SrCl2 (Pnma) by DFT (LDA) -> volume 27.4 Å³ per atom [experiment: SrCl2 (Fm-3m): volume 28.30 Å³/atom (diffraction)]